compound  space group  case  functional  remark  result  experimental value
AgCuInGaTe4  I-4, tetragonal  F interstitial defect  a hydrogen-like model (on r2SCAN+rVV10's band mass)  a hydrogen-like estimate  defect's acceptor level, above the valence-band top 0.03 eV; defect's deepest level, from the nearer band edge 0.03 eV  -
monoclinic Ta2O5(100) on a cubic Cu3VS4(110) substrate  -  -  r2SCAN+rVV10  -  work of separation 0.63 J/m²; shortest distance across 1.90 Å; interface dipole -0.10 eV  -
Ba3BiO5  P21/c, monoclinic  neutral Ba vacancy  r2SCAN+rVV10  -  change of the net moment by a vacancy 0.00 μB  -
HoTaO4  C2/c, monoclinic  -  r2SCAN shifted to the HSE06 gap  -  refractive index at 589 nm (at 54° from a) 2.04; refractive index at 589 nm (along b) 2.04; refractive index at 589 nm (at 13° from c) 2.14  -
β-FeB  Pnma, orthorhombic  neutral Fe vacancy, μ_Fe at the Fe-rich limit  r2SCAN meta-GGA  -  unrelaxed formation energy 1.97 eV; change of net moment 3.4 μB  -
Mn5Rh6As  Immm  -  r2SCAN meta-GGA  -  net magnetic moment 1.86 μB per atom  -
Na2LiIrO4  P2/m, monoclinic  -  r2SCAN meta-GGA  -  isochoric specific heat at 298 K 0.504 J/(g K)  -
Cu2Sn3Cl8  C2/m  119Sn Mössbauer spectrum  r2SCAN+rVV10  -  mean isomer shift against CaSnO3 or SnO2 4.37 mm/s  -
Na2VOF4  C2/c  -  HSE06 hybrid DFT  -  calculated band gap 4.34 eV  -
Ca2IrPdZn(100)  Imm2, orthorhombic  6.2 Å thick  HSE06 hybrid DFT  -  calculated band gap 0.00 eV  -
SrGa4O7  Pmn21, orthorhombic  -  r2SCAN meta-GGA  -  shear modulus 24.8 GPa; Young's modulus 60.8 GPa; Poisson ratio 0.23; density 4.69 g/cm³; hydrostatic bulk modulus 36.6 GPa; universal anisotropy index 0.39  -
ScPSe3S  P-1, triclinic  -  r2SCAN+rVV10  -  electron mass within layers 0.72 m_e; electron density of states mass 1.8 m_e; effective density of conduction states at 300 K 6e+19 per cm³; distance to the next conduction band 0.59 eV; hole mass 1.2 m_e; hole mass within layers 1.0 m_e  -
Ca2Mg2(CN2)N2  Pnma, orthorhombic  -  HSE06 hybrid DFT  -  electronic permittivity 4.21; lowest optical vibration at Γ 48 cm⁻¹; highest vibration at Γ, with the longitudinal shift 2153 cm⁻¹  -
SrMgSb2  P4/nmm  -  r2SCAN+rVV10  -  unscreened plasma energy of free electrons 4.42 eV; least unscreened plasma energy over polarisations 0.23 eV; lowest plasmon 1.83 eV; width of clear window above plasmon 0.00 eV; sunlight absorbed by an opaque piece 54 %; daylight through a 10 nm film 66 %  -
stranskiite (CuZn2(AsO4)2)  -  (11-1) surface plane, O-terminated, with O and ZnO beneath, from the bulk band edges  HSE06 hybrid DFT  -  surface ionization energy 9.65 eV  -
Hf6PtP2(10-10)  P-62m, hexagonal  6.3 Å thick  r2SCAN meta-GGA  -  mean distance to the nearest neighbour 2.688 Å; distance between the film's outermost nuclei 4.795 Å; shortest distance between two atoms 2.671 Å  -
antiperovskite Ti3InN(100)/tetragonal InGaSb2(001) [zincblende (100)] stack  -  -  r2SCAN+rVV10 with HSE06 band edges  this method failed a lab check: a barrier's change between two metals on one substrate  electron barrier 0.14 eV; hole barrier -0.03 eV  -
Sc5Ru4Cd  P4/mmm  -  r2SCAN meta-GGA  -  states at the Fermi level per eV per atom of its element (Sc 3d) 0.48; states at the Fermi level per eV per atom of its element (Ru 4d) 0.38; states at the Fermi level per eV per atom of its element (Cd 4d) 0.012  -
Cs2CuCl4  Pnma, orthorhombic  -  r2SCAN+rVV10 and HSE06  -  strongest infrared line 302 cm-1; strongest infrared line's intensity 198 km/mol; total infrared intensity 637 km/mol; highest polar longitudinal frequency 328 cm-1  -
Y2Mo3Si4(30-2)  P21/c, monoclinic  -  r2SCAN meta-GGA  -  surface energy 1.96 J/m²  -
EuZnSbF  P4/nmm, tetragonal  for T = 300 K  r2SCAN meta-GGA  -  frequency below which heat is carried in 100 nm grains (50%) 50 cm-1; frequency below which heat is carried in 100 nm grains (90%) 100 cm-1  -
Fe2Pd3Pt3  Pmmm, orthorhombic  -  r2SCAN meta-GGA  -  bulk modulus 217 GPa  -
AgSc2InTe4  Cmcm, orthorhombic  -  r2SCAN+rVV10  -  colour CIELAB (L*) 73; colour CIELAB (a*) 1; colour CIELAB (b*) 2; colour CIELAB (C*) 2  -
BaSi2  P4332  +2% biaxial strain in the (111) plane  SG4  without LO-TO splitting  highest zone-center phonon frequency 368 cm⁻¹  BaSi2 (orthorhombic, Pnma): highest zone-centre phonon 486 cm⁻¹ (film, Raman microscopy)
ScZrSi2Bi2  P4mm, tetragonal  -  r2SCAN meta-GGA  -  density 7.738 g/cm³; mean distance to the nearest neighbour 2.854 Å; lattice constant a 3.811 Å; lattice constant c 9.018 Å; mean distance from the Bi site to its 9 nearest neighbours 3.233 Å  -
Ge5Si11  Cm  -  r2SCAN + SOC  -  valence split off energy 0.13 eV; valence spin splitting 0.00 meV; conduction spin splitting 1 meV  -
ordered GaSb0.125P0.875  F-43m, cubic  -  DD-RSH-CAM with spin-orbit coupling  -  calculated band gap 1.44 eV  -
MoCo3Al2  P4/mmm, tetragonal  -  r2SCAN meta-GGA  -  unscreened plasma energy of free electrons 4.12 eV; least unscreened plasma energy over polarisations 3.17 eV; lowest plasmon 20.91 eV; sunlight absorbed by an opaque piece 44 %; daylight through a 10 nm film 22 %; width of hyperbolic range 0.00 eV  -
cubic InAs(100) on a tetragonal BaTiO3(100) substrate  -  -  r2SCAN+rVV10  -  work of separation 0.736 J/m²; shortest distance across 2.24 Å; interface dipole 0.463 eV  -
InP  -  Ag interstitial migration, zinc-blende, 1+ charge state  r2SCAN meta-GGA  -  migration barrier (in all three dimensions) 0.44 eV  -
LiSi2P3  Cc, monoclinic  -  r2SCAN+rVV10  -  volume 18.7 Å³ per atom  -
Y2SeS  R3m  -  HSE06 hybrid DFT  -  density of states within about 0.4 eV of the Fermi level 0.169 states/eV per atom  -